compound & symmetry & system & method & transverse speed of sound in a polycrystal [km/s] & elastic Debye temperature [K] & experimental value \\
\hline
ZrTi3O8 & C222, No. 21 & - & PBEsol & 3.431 & 502.9 & - \\
Mg6Bi3Sb & Cm, No. 8 & - & PET-OMAD-S (machine-learned potential) & 1.704 & 189.2 & - \\
Li8Se3S & Pm-3m, No. 221 & - & PET-OMAD-S (machine-learned potential) & 3.116 & 399.3 & - \\
GaAlN2 & P-4m2, No. 115 & - & PBEsol & 4.863 & 725.4 & - \\
LuZr2B6 & R-3m & - & PET-OMAD-S (machine-learned potential) & 5.080 & 766.4 & - \\
Zn2STe & P3m1, No. 156 & ε_biax = +3% in the (0001) plane & PBEsol & 2.251 & 257.4 & - \\
SnPb3Te4 & Pm-3m, No. 221 & - & PBEsol & 1.886 & 194.9 & - \\
wurtzite SiGe & - & ε_biax = +1.2% in the (0001) plane & PBEsol & 3.804 & 448.8 & - \\
MgGeN2 & P3m1 & -0.75% biaxial strain in the (0001) plane & PBEsol & 4.053 & 590.2 & - \\
rutile GeO2 & - & ε_biax = +3% in the (001) plane & PBEsol & 4.473 & 688.1 & unstrained GeO2 (rutile, P42/mnm): transverse speed of sound = 4.9 km/s (298 K), Debye temperature = 773.3 K (293 K, from elastic constants, Hill average of single-crystal elastic constants, ultrasonic pulse) \\
Co2RhAl3 & P-3m1, No. 164 & - & PET-OMAD-S (machine-learned potential) & 3.751 & 544.2 & - \\
Na2HF & P4/mmm & - & PET-OMAD-S (machine-learned potential) & 3.577 & 497.1 & - \\
InBPSb & R3m & - & PBEsol & 2.939 & 349.5 & - \\
ZrTa2B6 & R-3m & - & PBE & 4.627 & 717.4 & - \\
SnGeO4 & Cmmm, No. 65 & - & PBEsol & 3.997 & 600.4 & - \\
TiO2 & Pnma, No. 62 & - & PBEsol & 2.978 & 390.7 & TiO2 (P42/mnm): transverse speed of sound = 5.14 km/s (Voigt-Reuss-Hill average of measured elastic constants); TiO2 (phase not stated): Debye temperature = 760 K (limit as T approaches 0 K) \\
K8Te3Se & Pm-3m & - & PBEsol & 1.708 & 162.7 & - \\
Na2MgZnAs2 & P-4m2, No. 115 & - & PET-OMAD-S (machine-learned potential) & 2.404 & 287.2 & - \\
Hg4Te3S & P-43m, No. 215 & - & PBE & 1.270 & 131.2 & - \\
ZrSc3N4 & Pm-3m & - & PET-OMAD-S (machine-learned potential) & 5.769 & 843.5 & - \\
LaScAs2 & P4/mmm & - & PET-OMAD-S (machine-learned potential) & 2.260 & 257.4 & - \\
Ba2MoWO8 & I-4, No. 82 & - & PET-OMAD-S (machine-learned potential) & 2.073 & 271.4 & - \\
CrMo3 & Fm-3m, No. 225 & - & PET-OMAD-S (machine-learned potential) & 2.993 & 411.9 & - \\
wurtzite InSb & - & Cmc2₁ starting structure & PET-OMAD-S (machine-learned potential) & 1.843 & 188.4 & InSb (F-43m): transverse speed of sound = 1.91 km/s (293 K), Debye temperature = 206 K (calorimetric, limit T to 0 K) \\